DFT results

## YSc15Zr4 (P4/mmm)
r²SCAN results
⟨q_Bader⟩(Y): 0.58 e
⟨q_Bader⟩(Sc): 0.63 e
⟨q_Bader⟩(Zr): -2.49 e

## tetragonal ScPdCuAu intermetallic (#119)
r²SCAN results
calculated energy band gap: 0.00 eV

## copper antimony disulfide (001) covered by magnesium oxide (100)
r2SCAN+rVV10 with HSE06 band edges results
valence band step from CuSbS2 to MgO: -1.51 eV
conduction band step from CuSbS2 to MgO: 3.54 eV

## orthorhombic In3GaAs2Sb2 (#38), Cd_In (site 2 of 2), sublattice concentration 1/12
WC results
remark: doubtful: it includes the strain energy of another functional's geometry
substitution energy E_sub: 0.68 eV

## tetragonal barium praseodymium copper oxide (BaPr2CuO5) (#127)
r²SCAN results
effective density of states in the valence band at 300 K: 6.4e+20 per cm³
energy separation to the next valence band of the same spin: 0.00 eV
splitting between the highest spin-up and highest spin-down valence states: 0.90 eV

## hexagonal RbSc3Zr4B12O2 (#187)
r²SCAN results
calculated energy band gap: 0.00 eV

## monoclinic cesium thallium zinc iodide (CsTlZnI4) (#11)
r2SCAN+rVV10 results
⟨q_Bader⟩(Cs): 0.84 e
⟨q_Bader⟩(Tl): 0.64 e
⟨q_Bader⟩(Zn): 0.79 e
⟨q_Bader⟩(I): -0.57 e

## hafnon (hafnium silicate), F_O–Y_Hf
PBE0 results
trap level Et − Ev (+/0): 0.39 eV

## monoclinic actinium silver oxide (AcAg2O4) (#15)
HSE results
calculated minimum direct band gap: 1.68 eV
calculated band gap with SOC: 1.49 eV

## V4C3S (P63/mmc)
r²SCAN results
3d orbital population per V atom (occupied states): 3.8
occupied V 3d band centre relative to EF: -3.42 eV
2p orbital population per C atom (occupied states): 3.3
occupied C 2p band centre relative to EF: -4.58 eV
3p orbital population per S atom (occupied states): 4.6
occupied S 3p band centre relative to EF: -5.64 eV

## cubic Ni2TiIn intermetallic (#225)
LAK results
ΔEf: -0.28 eV atom⁻¹
experiment: formation enthalpy = -114 kJ/mol, or -0.295 eV per atom (by high-temperature direct reaction calorimetry)

## monoclinic rubidium disilicate (Rb2Si2O5) (#14)
r²SCAN results
magnetic moment: 0.00 μB/atom

## orthorhombic carbon disulfide (CS2) (#60), at 2 GPa
optB88-vdW results
me*: 1.02 m_e

## trigonal Ba2PtIn6 intermetallic (#164)
r²SCAN results
ρλ along the worst axis: 22.1 ×10⁻¹⁶ Ω m²

## Sc2O3 (R-3c)
HSE results
calculated minimum direct band gap: 6.19 eV
volumetric mass density: 3.94 g/cc
energy relative to competing phases: 40 meV per atom
experiment: Sc2O3 (Ia-3): band gap = 5.7 eV, density = 3.864 g/cm³ (powder, given as specific gravity)

## NiPt2F8 (C2/m)
r2SCAN+U results
density-of-states mass of conduction electrons: 6.0 m_e
conduction band effective density of states Nc at 300 K: 3.7e+20 per cm³
splitting between the lowest CB and the next like-spin CB: 0.10 eV
hole mass: 5.9 m_e
effective hole mass for density of states calculations: 5.5 m_e
effective density of states in the valence band at 300 K: 3.2e+20 per cm³